AgCoIrF6 in P-31c was studied in HSE06, where its sizes of the largest moments within atomic spheres (Co) equals 2.66 μB.
Within PET-MAD-S 1.6 (machine-learned potential), Br₄CsF₄Rb₃ in No. 38 is found to have a shear modulus (Hill average) of 8.79 GPa, a Young's modulus (Hill average) of 23.26 GPa, a highest zone-centre vibration of the computed cell of 295.9 cm⁻¹, an energy of mixing from RbBrF and CsBrF in the I4/mmm structure of 7.524 meV/atom, a Poisson's ratio (Hill average) of 0.323 and a longitudinal speed of sound in a polycrystal of 2.940 km/s.
AlCd₂LiSe₄ in No. 82 was studied in LDA, where its theoretical smallest direct gap equals 1.626 eV.
NiTa₂O₆ (nickel tantalate) in No. 150 was studied in r2SCAN+U (remark: without LO-TO splitting), where its top optical phonon equals 887 cm⁻¹.
ordered Hf₀.₅Zr₀.₅Se₂ in No. 12 was studied in r2SCAN+rVV10, where its mean electron mass equals 0.44 electron masses.
Within r²SCAN, FeRh4CuAl2 in P4/mmm is found to have a shear modulus of 99.3 GPa, a Young's modulus of 258 GPa, a Poisson ratio of 0.30, a density of 9.26 g/cm³, a hydrostatic bulk modulus of 215 GPa and a universal anisotropy index of 0.38.
Within r2SCAN+rVV10, ScOI in C2/m (at 300 K) is found to have a frequency below which heat is carried in 100 nm grains (50%) of 73 cm-1 and a frequency below which heat is carried in 100 nm grains (90%) of 450 cm-1.
Mg₅Rh₆Sc in No. 65 was studied in r²SCAN, where its mean Bader basin volume (Sc) equals 9.7 Å³, its mean Bader basin volume (Mg) equals 5.2 Å³ and its mean Bader basin volume (Rh) equals 24.1 Å³.
Within PET-OMat-S (machine-learned potential), Mg₂Pd₂Zn in No. 71 (remark: without LO-TO splitting) is found to have a top optical phonon of 286 cm⁻¹.
Within r²SCAN, Be₂Hf₇O₁₆ in No. 225 is found to have an energy of formation of -3.2 eV per atom.
Within r2SCAN+rVV10, amorphous tin-germanium-antimony-tellurium (15 at.% Sn, 22 at.% Ge, 27 at.% Sb and 36 at.% Te) (remark: a learned potential made the glass) is found to have a density of 5.90 g/cm³.
Within r²SCAN, CaB2S4 in Pbcn (at 300 K) is found to have an isochoric heat capacity of 1.56 MJ/(m³ K).
AgCrF₄ in No. 14 was studied in HSE06 (remark: the magnetic order is undecided), where its net moment equals 0.0 μB per atom.
BaMo2(P2O7)2 in C2/c was studied in r2SCAN+U and HSE06, where its static permittivity equals 9.
Within r2SCAN+U+rVV10, KCuMoCl6 in C2/c is found to have a hole mass (at 3° from a) of 9.7 m_e and a hole mass (at 3° from the normal to the ab plane) of 26 m_e.
Within HSE06, Ga_Hf-Ti_Hf in ordered Hf₀.₅Zr₀.₅O₂ in No. 7 (ordered alloy) (remark: some electrons of Ga_Hf–Ti_Hf(-4) may be the host's own; the host may rearrange around Ga_Hf–Ti_Hf(-4)) is found to have a transition level above valence band (-3/-4) of 5.54 eV and a transition level below conduction band (-3/-4) of 0.05 eV.
Within LDA, COS in R3m (at 4.5 GPa) (remark: without LO-TO splitting) is found to have a top optical phonon of 2064 cm⁻¹. When COS (R3m) is measured, the highest zone-centre phonon is 2004 cm⁻¹ (film, 65 K, infrared transmission at normal incidence).
Within PET-OMat-S (machine-learned potential), Si₄TaTi in No. 13 (ε_biax = -0.75% in the (100) plane) is found to have an energy relative to the unstrained cell of 1.872 meV/atom and a mean in-plane stress, positive in tension of -2.784 GPa.
Within r²SCAN, Ce4CNH2 in P2/m is found to have a states at the Fermi level of 0.98 per eV per atom.
ordered SnTe₀.₂₅S₀.₇₅ in No. 6 was studied in HSE06, where its theoretical band gap equals 0.7 eV.
P-type transport in AgAsO₄Zn in No. 82 was studied in r2SCAN+SOC, where its highest power factor over relaxation time (300 K) equals 27 ×10¹⁰ W/(m K² s), its highest power factor over relaxation time (600 K) equals 42 ×10¹⁰ W/(m K² s) and its highest power factor over relaxation time (900 K) equals 43 ×10¹⁰ W/(m K² s).
Cu4CoGe2S7 in C2 was studied in r2SCAN shifted to the HSE06 gap, where its refractive index at long wavelengths equals 2.97, its electronic permittivity equals 8.81, its refractive index at 589 nm equals 4.23, its birefringence at long wavelengths equals 0.086, its birefringence at 589 nm equals 0.319 and its onset of direct absorption at 1 per μm equals 1.76 eV.
Within HSE06, InGa3P3Sb in R3m is found to have a theoretical band gap of 0.4 eV.
Within r2SCAN+SOC, Ba2NiCuAs2 in P-6m2 is found to have an orbital moments (spins along c, Ni) of 0.020 μB and an orbital moments (spins along a, Ni) of 0.014 μB.